| formula | space group | case | theory | remark | result |
|---|---|---|---|---|---|
| Cs3Tb2DyS6 | C2/m | S vacancy, site 4i at 0.23 0 0.68, in the growth that favours it most | r²SCAN+rVV10 with HSE06 band edges | further charges may be stable | charge-state +2 formation energy (E_F at the VB maximum) -3.44 eV; charge-state +1 formation energy (E_F at the VB maximum) -1.55 eV; charge-state 0 formation energy (E_F at the VB maximum) 1.38 eV |
| rhombohedral BaGa12Pd6 | R-3m | - | r2SCAN | - | n(Ba 5p) per atom summed over filled states 5.9; Ba 5p-band center vs. E_F (occupied states) -13.91 eV; n(Pd 4d) per atom summed over filled states 9.2; Pd 4d-band center vs. E_F (occupied states) -3.90 eV; n(Ga 4s) per atom summed over filled states 1.1; Ga 4s-band center vs. E_F (occupied states) -6.58 eV |
| Ti2RhPtCu2Al2 | P-4m2 | - | r2SCAN | - | DOS at E_F with SOC 0.68 per eV per atom; atomization energy per atom with SOC 5.05 eV per atom |
| amorphous Ta2O5 | - | Al at the Ta position (Al_Ta), mean over sites, Fermi level at the valence band's top, against fcc Al and bcc Ta | r2SCAN | the same calculation in HSE06 failed its lab check; a learned potential made the glass | E_f (q = 0) 3.78 eV; E_f (q = -1) 4.95 eV; E_f (q = -2) 5.53 eV |
| monoclinic CdMg5O6 | C2/m | (111) slab, Mg2O termination above O, from the bulk band edges | r2SCAN | - | surface electron affinity (EA) 1.33 eV |
| orthorhombic Au2MgSn | Cmcm | - | r2SCAN | - | energy width ΔE of the hyperbolic window 0.00 eV; average interband ε₂ between 800 and 2500 nm 70 |
| Yb4Ni13C4 | Cmmm | - | r2SCAN | One compound that might be among its lowest competing phases, Yb11Ni60C6 (from the Materials Project, space group Im-3m, with 77 atoms in its primitive cell), went uncalculated, so the energy above the hull may be too low | E_above_hull 8 meV/atom |
| rhombohedral Ca2O8SrV2 | R-3 | at 300 K | r2SCAN | - | frequency ω at which the normalized cumulative κ_L of 100 nm grains reaches 50% 95 cm^-1; frequency ω at which the normalized cumulative κ_L of 100 nm grains reaches 90% 401 cm^-1 |
| cubic RhSSb | P213 | free holes | HSE06 + SOC | - | maximum power factor divided by relaxation time at room temperature with a Seebeck coefficient magnitude of at least 100 μV/K 19 ×10¹⁰ W/(m K² s) |
| orthorhombic AuCGeSc4 | Cmcm | - | r2SCAN | - | reflectivity at 450 nm 43 %; reflectivity at 550 nm 51 %; reflectivity at 633 nm 46 %; reflectivity at 650 nm 45 % |
| hexagonal Al3Li2NiY3 | P-62m | - | MACE-MPA-0 (machine-learned potential) | - | atomic volume 20.4 Å³/atom |
| tetragonal zinc gallium selenide | P-42m | antisite Ga on the Zn sublattice (Ga_Zn) | DD-RSH-CAM | - | trap level E_t − E_v (0/+) 2.58 eV; donor ionization energy (0/+) 0.02 eV |
| trigonal BaGa2H2 | P-3m1 | - | HSE06 + SOC | - | undoped a-axis Seebeck coefficient at room temperature -5 μV K⁻¹; undoped a-axis Seebeck coefficient at 600 K -2 μV K⁻¹; undoped a-axis Seebeck coefficient at 900 K 2 μV K⁻¹; intrinsic Seebeck coefficient along the c axis at room temperature -65 μV K⁻¹; intrinsic Seebeck coefficient along the c axis at 600 K -104 μV K⁻¹; intrinsic Seebeck coefficient along the c axis at 900 K -128 μV K⁻¹ |
| rhombohedral vanadium disulfide | R-3m | +1.6% biaxial strain in the (0001) plane | rVV10 | - | lowest zone-center optical phonon frequency (negative if imaginary) 151.8 cm^-1 |
| cubic BrNaO6Ra2 | Fm-3m | - | r²SCAN+D3(BJ) | - | atomic volume 14.4 Å³/atom |
| monoclinic FeO7P2Pb | P21/c | at 300 K | r²SCAN+U | - | median mean free path of heat-carrying phonons 13 nm; κ-weighted median phonon speed 1.9 km/s; median phonon lifetime (heat-carrying modes) 6.0 ps |
| hexagonal F14Mg3Sr4 | P-62m | free holes | r²SCAN + SOC | The holes are so heavy that they may hop rather than move in bands, which the calculation assumes | Seebeck coefficient S at room temperature and doping concentration 1e+18 cm⁻³ 757 μV K⁻¹; Seebeck coefficient S at room temperature and doping concentration 1e+19 cm⁻³ 559 μV K⁻¹; Seebeck coefficient S at room temperature and doping concentration 1e+20 cm⁻³ 364 μV K⁻¹; Seebeck coefficient S at room temperature and doping concentration 1e+21 cm⁻³ 185 μV K⁻¹ |
| triclinic Pt3S5Se5Ti2 | P1 | Sc at the Ti position (Sc_Ti) (next to 3 S and 3 Se), 1 in 4 | r²SCAN+D3(BJ) | - | lattice parameter along the a axis 3.604 Å; b-axis length 8.277 Å; unit-cell parameter c 10.96 Å; average distance from the impurity site to the 6 nearest atoms 2.599 Å; lattice volume change on a per-atom basis -1.075 % |
| LiGdF4 | I41/a | - | rVV10 | - | elastic stiffness constant C33 153 GPa; elastic stiffness constant C44 35.8 GPa; elastic stiffness constant C66 24.2 GPa |
| beta-lead dioxide | P42/mnm | (110) slab, O termination above Pb2O2 | r2SCAN | - | O surface-atom displacement along the outward normal, referenced to the slab center 0.09 Å |
| cubic I8Na6V | Fm-3m | - | r²SCAN+U+rVV10 | - | mean net atomic charge of Na from Bader analysis 0.86 e; mean net atomic charge of V from Bader analysis 1.25 e; mean net atomic charge of I from Bader analysis -0.80 e |
| hexagonal NiPZr | P63/mmc | - | r2SCAN | - | E_form -1.25 eV per atom |
| monoclinic O7Sc2Ti2 | C2/m | n-type carriers | HSE06 + SOC | - | Seebeck coefficient S at T = 600 K and doping concentration 1e+18 cm⁻³ -807 μV K⁻¹; Seebeck coefficient S at T = 600 K and doping concentration 1e+19 cm⁻³ -608 μV K⁻¹; Seebeck coefficient S at T = 600 K and doping concentration 1e+20 cm⁻³ -410 μV K⁻¹; Seebeck coefficient S at T = 600 K and doping concentration 1e+21 cm⁻³ -216 μV K⁻¹ |
| amorphous B22.6Si10.4Zr4.1O62.9 | - | - | r²SCAN with HSE06's shift | a learned potential made the glass | calculated band gap energy by the Tauc method 6.119 eV; n (λ = 633 nm) 1.546 |